Calculations on the potassium nickel palladium fluoride K4NiPd3F12 in Im-3m with r2SCAN+U yield a maximum atomic magnetic moment μ_max of 1.70 μB and a saturation magnetisation μ_0M_s of 0.00 T.
With r2SCAN meta-GGA, we obtain for zirconium cobalt hydride in Cmcm a maximum atomic magnetic moment μ_max of 1.17 μB, a saturation magnetisation μ_0M_s of 0.00 T, an absolute spin polarisation at the Fermi level of 0.0 % and a min(E_non-FM) − EFM of -58 meV per magnetic atom.
Calculations on Ba4Sb2O in I4mm with HSE06 hybrid DFT yield a calculated smallest direct band-gap energy Eg,dir of 1.17 eV.
Calculations on the Ca-Pd-Tl compound CaPd2Tl in Fm-3m with r2SCAN meta-GGA yield a volumetric mass density of 9.72 g cm⁻³, an energy relative to competing phases of 43 meV per atom, a cohesive energy Ec of 3.62 eV atom⁻¹ and a D(EF) of 0.46 per eV per atom.
With r2SCAN+rVV10, we obtain for AgBiP2Se6 in R3 a net magnetization of 0.00 μB/atom.
Calculations on fcc iridium in Fm-3m with DFT (PBEsol) yield an electronic density of states near the Fermi level (within about 0.4 eV) of 0.942 states/eV per atom, a polycrystalline shear modulus in the Voigt-Reuss-Hill approximation of 243.4 GPa, a Young's modulus (Voigt–Reuss–Hill average) of 604.8 GPa, a single-crystal elastic constant C11 of 651.8 GPa, a single-crystal elastic constant C12 of 260.9 GPa and a single-crystal elastic constant C44 of 281.9 GPa. Experiment gives it a shear modulus of 217 GPa, a Young's modulus of 530 GPa (fcc, approximate), a C11 of 596 GPa (0 K), a C12 of 242 GPa (fcc, 298 K) and a C44 of 256 GPa (single crystal, 300 K).
With DFT (PBE), we obtain for NaPrTe2 in R-3m a volumetric mass density of 5.06 g cm⁻³.
Calculations on SrH3BO4 in Cc with HSE06 hybrid DFT yield a calculated energy gap of 7.10 eV.
Calculations on CeFeSi-type GdTiGe with r2SCAN meta-GGA yield a formation energy from the elements of -0.79 eV atom⁻¹.
With r2SCAN meta-GGA, we obtain for manganese monogermanide in P63/mmc a volumetric mass density of 6.50 g cm⁻³, a cohesive energy Ec of 3.68 eV atom⁻¹ and a D(EF) of 0.269 per eV per atom.
With r2SCAN meta-GGA, we obtain for L12 Mn3Ge a volumetric mass density of 7.14 g cm⁻³, an energy relative to competing phases of 16 meV per atom and a D(EF) of 0.54 per eV per atom.
With DFT (PBEsol), we obtain for HfSiC2 in P3m1 (+2% uniaxial strain along [1-100]) (remark: doubtful) a directional harmonic mean hole mass ⟨1/mh*⟩⁻¹ of 1.648 m0.
With r2SCAN+rVV10, we obtain for Sr3SbI3 in Pm-3m a V/N of 41.8 Å³/atom.
With DFT (PBEsol), we obtain for the lithium nickel hydride Li2NiH5 in P4/mmm a formation energy from the elements of -0.29 eV atom⁻¹.
Calculations on cooperite (platinum(II) sulfide) (at 6 GPa) with GW (G0W0 from PBE) yield a calculated energy gap of 1.10 eV. As measured, PtS (tetragonal, B17, P42/mmc) has a band gap of 0.64 eV (polycrystal, thermal gap, p-type).
Calculations on Rb2SiF6 in Fm-3m with r2SCAN+rVV10 yield a lowest optical phonon frequency at Γ of 93 cm⁻¹ and a highest phonon frequency at Γ with the non-analytical term correction of 793 cm⁻¹.
With HSE06 hybrid DFT, we obtain for WB2Se3S in Cm a calculated energy gap of 1.98 eV.
With PET-OMat-S (machine-learned potential), we obtain for cadmium metaarsenate in P-31m (at 1.5 GPa) a lowest ω_opt(Γ) (< 0 if imaginary) of 128.9 cm⁻¹, a mean κ_lat (T = 300 K) of 9.706 W/mK, a 300 K lattice thermal conductivity (LTC) transverse to the c axis of 12.04 W/mK, a phonon thermal conductivity along the c-axis at 300 K of 5.045 W/mK and an orientation-averaged phonon thermal conductivity at 300 K for isotopically pure material of 9.828 W/mK.
With DFT (PBE), we obtain for CsCl-type CaPd a V/N of 22.1 Å³/atom.
With DFT-LDA, we obtain for Ni6GeSi5 in Pm an electronic density of states near the Fermi level (within about 0.4 eV) of 0.299 states/eV per atom.
Calculations on GeBr2 in Pnnm with r2SCAN meta-GGA yield a maximum eigenvalue of the hole effective-mass tensor of 0.60 m0, a m*_DOS,h of 0.88 m0, a vertical energy spacing from the valence band edge to the next band below of 1.40 eV and a smallest energy separation to the next band among states near the valence band maximum of 1.23 eV.
With DFT (PBE), we obtain for the Mn-Rh-Cd compound MnRhCd2 in Fm-3m a unit-cell edge length a of 6.502 Å, a volumetric mass density of 9.245 g cm⁻³, a mean nearest-neighbour (NN) spacing of 2.816 Å, a shortest Cd nearest-neighbour distance of 2.816 Å and a longest Cd–X distance (X = first-shell neighbor) of 2.816 Å.
Calculations on double perovskite barium indium tantalate with HSE06 hybrid DFT yield a calculated smallest direct band-gap energy Eg,dir of 5.93 eV.
Calculations on PbCdOCl2 in Pnma with r2SCAN meta-GGA yield a volumetric mass density of 6.15 g cm⁻³ and a cohesive energy Ec of 3.14 eV atom⁻¹.